Measured properties

Sm3S4 (Th3P4 type, I-43d, Z = 4, single crystal) by measurement -> unit cell volume 619.1 Å³
Co (fcc, Fm-3m, 4 atoms per cell, 298 K) by measurement -> unit cell volume 44.36 Å³
Dy2MgSi2 (P4/mbm, Z = 2, diffraction) by measurement -> unit cell volume 213.6 Å³
LuPO4 (xenotime, I41/amd, 24 atoms per cell, single crystal, single-crystal X-ray diffraction) by measurement -> unit cell volume 273.7 Å³
RbH4CN3 (Pnma, Z = 4, 10 K, diffraction) by measurement -> unit cell volume 364.7 Å³
SiC (15R1 (cchch stacking), R3m, 30 atoms per cell, hexagonal axes) by measurement -> unit cell volume 308.3 Å³
FeH12PtCl6O6 (R-3, hexagonal axes, 78 atoms per cell, 293 K, diffraction) by measurement -> unit cell volume 1038 Å³
Sr2TiO4 (tetragonal layered perovskite, I4/mmm, Z = 2, reference powder diffraction card, X-ray diffraction) by measurement -> unit cell volume 190.2 Å³